Benchmark for K2EuGeSe5 (P21/c)

Density: calculated: r2SCAN+rVV10 4.53 g/cm³ | expt.: 4.404 g/cm³ (monoclinic, 167 K, X-ray density)
Band gap: calculated: PBE0 2.58 eV; PBE0, on the r2SCAN+rVV10 structure 2.34 eV; HISS, on the r2SCAN+rVV10 structure 2.28 eV; DFT (LDA) 0.14 eV; DFT-r2SCAN 0.28 eV; revPBE+D3 0.19 eV; r2SCAN0, on the r2SCAN+rVV10 structure 2.62 eV; rVV10 0.00 eV; r2SCAN+U, with Eu²⁺ and U = 5 eV, on the r2SCAN+rVV10 structure 1.70 eV; HSE06, on the r2SCAN+rVV10 structure 1.66 eV; B3LYP 2.00 eV; DFT-HSE06 1.66 eV; HSE06+D3 1.87 eV; DFT-PBEsol 0.12 eV | expt.: 1.84 eV (monoclinic)
Volume: calculated: r2SCAN+D4 28.71 Å³/atom; rev-vdW-DF2 28.66 Å³/atom; vdW-DF3-opt2 28.3 Å³/atom; vdW-DF-cx 28.16 Å³/atom; DFT-PBEsol 27.98 Å³/atom; DFT-HSE06 29.99 Å³/atom; optB88-vdW 28.94 Å³/atom; DFT (LDA) 26.57 Å³/atom; PBE0 29.96 Å³/atom; r2SCANh 29.35 Å³/atom; r2SCAN0 29.44 Å³/atom; PBE+D3 28.1 Å³/atom; BEEF-vdW 30.99 Å³/atom; DFT-r2SCAN 29.21 Å³/atom | expt.: 29.22 Å³/atom (167 K, diffraction)